DFT results

[PBEsol] NaAlSi in P4/nmm (remark: doubtful): unscreened plasma frequency along c = 0.394 eV
[r²SCAN] Ta2CuAl in P4/mmm (remark: doubtful): unscreened plasma frequency along c = 3.206 eV, ρλ figure of merit for c-axis transport = 22.98 10⁻¹⁶ Ω m²
[PBE+rVV10L] WC-type NbN (remark: doubtful): unscreened plasma frequency along c = 1.349 eV; vs measured: NbN (Fm-3m): plasma energy = 9.15 eV (film, Drude-Lorentz fit to a published dielectric function)
[r²SCAN] Pt2Al3 in P-3m1, (0001)-plane biaxial strain: +3% (remark: doubtful): unscreened plasma frequency along c = 4.427 eV
[r²SCAN] TaNbC in P3m1 (remark: doubtful): unscreened plasma frequency along c = 3.617 eV
[r²SCAN] AlB2-type HfB2 (remark: doubtful): unscreened plasma frequency along c = 4.723 eV
[PBEsol] HfZrBSi in P4/mmm (remark: doubtful): unscreened plasma frequency along c = 5.455 eV
[PBEsol] Ta3VC2 in P3m1 (remark: doubtful): unscreened plasma frequency along c = 2.684 eV, ρλ figure of merit for c-axis transport = 32.92 10⁻¹⁶ Ω m²